First-principles data

crystal  space group  system  method  atomic volume [Å³/atom]  measured
MgSiO3  Pbcn  -  r2SCAN  10.8  volume 10.75 Å³/atom (diffraction)
HfV2C2  R-3m  -  MACE-MPA-0 (machine-learned potential)  11.6  -
Co  Fm-3m  -  PBEsol  10.4  volume 11.17 Å³/atom (diffraction)
rock-salt InN  Fm-3m  -  MS-B86bl  12.8  InN (P63mc): volume 15.39 Å³/atom (diffraction)
K2UTaO6  Fm-3m  -  r2SCAN+U  14.3  -
Ba<sub>3</sub>Mn<sub>2</sub>O<sub>8</sub>  R-3m  -  r2SCAN  15.6  volume 15.53 Å³/atom (295 K, diffraction)
antiperovskite Ca<sub>3</sub>SnO  Pm-3m  -  PBEsol  21.7  volume 22.59 Å³/atom (diffraction)
Bi<sub>4</sub>O<sub>5</sub>S  Ccc2  -  r2SCAN  18.0  -
Sr2Pt7AlAs3  I-4m2  -  r2SCAN  18.6  -
Zn<sub>2</sub>SSe  P3m1  uniaxial strain ε = +1.5% along [0001]  LDA  20.1  -
Ga<sub>4</sub>Al<sub>2</sub>P<sub>3</sub>As<sub>3</sub>  P-4m2  -  PET-OMat-S (machine-learned potential)  22.2  -
La2NiAl4Ge2  I4/mmm  -  PET-OMat-S (machine-learned potential)  20.4  -
ZnSe  P6<sub>3</sub>/mmc  -  LDA  18.0  ZnSe (F-43m): volume 22.55 Å³/atom (diffraction)
BaVN<sub>3</sub>  Cmcm  -  BEEF-vdW  16.0  -
Ga<sub>4</sub>N<sub>3</sub>P  Cm  -  HISS  13.1  -
K<sub>3</sub>RbBr<sub>4</sub>  Cmmm  -  r2SCAN+D4  37.0  -
BaCaGa<sub>4</sub>  Immm  -  r2SCAN  26.2  -
hcp Gd  P6<sub>3</sub>/mmc  -  r2SCAN+rVV10  33.2  volume 33.10 Å³/atom (diffraction)
InGa<sub>3</sub>P<sub>4</sub>  P3m1  -  HSE06  21.7  -
MnCo  Pm-3m  -  MACE-MPA-0 (machine-learned potential)  11.9  -
chalcopyrite CuAlS<sub>2</sub>  I-42d  (001) biaxial strain, ε = +1%  HSE06  18.7  unstrained CuAlS2 (I-42d): volume 18.57 Å³/atom (diffraction)
CaPdSb  P-6m2  -  r2SCAN  23.4  -
Ba<sub>2</sub>Sc<sub>2</sub>Bi<sub>2</sub>S  I4/mmm  -  r2SCAN+rVV10  31.2  -
SrPbO<sub>2</sub>  P2<sub>1</sub>/m  -  r2SCAN+rVV10  19.2  -
CuPdP<sub>2</sub>O<sub>7</sub>  C2  -  r2SCAN+U  12.0  -
Hf<sub>6</sub>RuBi<sub>2</sub>  P-62m  -  r2SCAN  21.7  -
RuPt<sub>4</sub>Au  Amm2  -  PBEsol  15.1  -
Cd<sub>7</sub>S<sub>3</sub>Te<sub>4</sub>  R3m  -  PBEsol  30.0  -
Pb5HgSe3Te3  P3m1  -  PBEsol  29.7  -
NbOsBe<sub>2</sub>  Fm-3m  -  r2SCAN  11.9  -
Cs<sub>2</sub>Ca<sub>2</sub>PAs  P2<sub>1</sub>/m  -  MACE-MPA-0 (machine-learned potential)  35.4  -
La<sub>2</sub>YBiTe<sub>2</sub>  Imm2  uniaxial strain ε = +2.4% along [001]  PET-OMat-S (machine-learned potential)  33.6  -